First-principles data

At the PBEsol, harmonic level, orthorhombic UGd2O6 in #71 shows a PBEsol vibrational entropy S_vib at 298 K of 193.5 J/(mol K), a minimum phonon wavenumber over wave vectors that double the unit cell (DFT-PBEsol, negative when imaginary) of 67 1/cm, a PBEsol wavenumber of the highest mode at q = 0 with no LO-TO correction of 634 1/cm, an average phonon wavenumber in GGA-PBEsol of 317 1/cm, a harmonic ZPVE at the GGA-PBEsol level of 58.9 meV atom⁻¹ and a ratio of upper to lower edge frequency of the lowest phonon band gap (PBEsol, 1 if no gap) of 1.

According to PBEsol, harmonic, ilmenite-type MnNiO3 in #148 has a PBEsol vibrational entropy S_vib at 298 K of 74.0 J/(mol K), a minimum phonon wavenumber over wave vectors that double the unit cell (DFT-PBEsol, negative when imaginary) of 139 1/cm, a PBEsol wavenumber of the highest mode at q = 0 with no LO-TO correction of 638 1/cm, an average phonon wavenumber in GGA-PBEsol of 401 1/cm, a harmonic ZPVE at the GGA-PBEsol level of 74.6 meV atom⁻¹ and a ratio of upper to lower edge frequency of the lowest phonon band gap (PBEsol, 1 if no gap) of 1.03.

According to PBEsol, harmonic, tetragonal AlInBeTe4 in #82 has a PBEsol vibrational entropy S_vib at 298 K of 265.3 J/(mol K), a minimum phonon wavenumber over wave vectors that double the unit cell (DFT-PBEsol, negative when imaginary) of 36 1/cm, a PBEsol wavenumber of the highest mode at q = 0 with no LO-TO correction of 469 1/cm, an average phonon wavenumber in GGA-PBEsol of 173 1/cm, a harmonic ZPVE at the GGA-PBEsol level of 32.2 meV atom⁻¹ and a ratio of upper to lower edge frequency of the lowest phonon band gap (PBEsol, 1 if no gap) of 1.13.

At the PBEsol, harmonic level, trigonal NdLi3Sb2 in #164 shows a PBEsol vibrational entropy S_vib at 298 K of 190.2 J/(mol K), a minimum phonon wavenumber over wave vectors that double the unit cell (DFT-PBEsol, negative when imaginary) of 43 1/cm, a PBEsol wavenumber of the highest mode at q = 0 with no LO-TO correction of 392 1/cm, an average phonon wavenumber in GGA-PBEsol of 203 1/cm, a harmonic ZPVE at the GGA-PBEsol level of 37.8 meV atom⁻¹ and a ratio of upper to lower edge frequency of the lowest phonon band gap (PBEsol, 1 if no gap) of 1.39.

At the PBEsol, harmonic level, corundum-type In2S3 shows a PBEsol vibrational entropy S_vib at 298 K of 163.5 J/(mol K), a minimum phonon wavenumber over wave vectors that double the unit cell (DFT-PBEsol, negative when imaginary) of 50 1/cm, a PBEsol wavenumber of the highest mode at q = 0 with no LO-TO correction of 333 1/cm, an average phonon wavenumber in GGA-PBEsol of 185 1/cm, a harmonic ZPVE at the GGA-PBEsol level of 34.4 meV atom⁻¹ and a ratio of upper to lower edge frequency of the lowest phonon band gap (PBEsol, 1 if no gap) of 1. Experimentally, In2S3 (I41/amd) has a standard entropy of 163.6 J/(mol K) (298.15 K). Experimentally, In2S3 (beta, I41/amd) has a highest zone-centre phonon of 368 cm⁻¹ (300 K, Raman).

At the PBEsol, harmonic level, trigonal Al2TbGe2 in #164 shows a PBEsol vibrational entropy S_vib at 298 K of 161.0 J/(mol K), a minimum phonon wavenumber over wave vectors that double the unit cell (DFT-PBEsol, negative when imaginary) of 57 1/cm, a PBEsol wavenumber of the highest mode at q = 0 with no LO-TO correction of 304 1/cm, an average phonon wavenumber in GGA-PBEsol of 185 1/cm, a harmonic ZPVE at the GGA-PBEsol level of 34.4 meV atom⁻¹ and a ratio of upper to lower edge frequency of the lowest phonon band gap (PBEsol, 1 if no gap) of 1.25.

At the PBEsol, harmonic level, tetragonal Zr2NiN2 in #139 shows a PBEsol vibrational entropy S_vib at 298 K of 102.0 J/(mol K), a minimum phonon wavenumber over wave vectors that double the unit cell (DFT-PBEsol, negative when imaginary) of 90 1/cm, a PBEsol wavenumber of the highest mode at q = 0 with no LO-TO correction of 631 1/cm, an average phonon wavenumber in GGA-PBEsol of 333 1/cm, a harmonic ZPVE at the GGA-PBEsol level of 61.9 meV atom⁻¹ and a ratio of upper to lower edge frequency of the lowest phonon band gap (PBEsol, 1 if no gap) of 1.51.